DFT results

- SrCaAs4 (space group C2/m): DFT (PBEsol) mean atomic volume 23.8 Å^3/atom
- GePd3Pt3Si2 (space group P-62m): DFT (PBEsol) mean atomic volume 14.5 Å^3/atom
- AsSe5Zr4 (space group C2/m): r2SCAN meta-GGA mean atomic volume 23.8 Å^3/atom
- triclinic CaGe2O5, biaxially strained by -0.75% in the (001) plane: rigid-ion Morse (force field) (remark: doubtful) mean atomic volume 11.7 Å^3/atom [expt.: unstrained CaGe2O5 (P-1): volume = 11.35 Å³/atom (diffraction)]
- AgCd2Fe (space group P4/mmm): r2SCAN meta-GGA mean atomic volume 17.5 Å^3/atom
- CdCN2 (space group R-3m), -2.4% biaxial strain in the (0001) plane: vdW-DF3-opt1 mean atomic volume 12.7 Å^3/atom [expt.: unstrained CdCN2 (R-3m): volume = 13.10 Å³/atom (diffraction)]
- AlMgSrZn (space group F-43m), at 1.5 gigapascals: PET-OMAD-S (machine-learned potential) mean atomic volume 22.0 Å^3/atom
- ordered Ga0.75Al0.25Sb (space group P-43m): r2SCAN meta-GGA mean atomic volume 29.0 Å^3/atom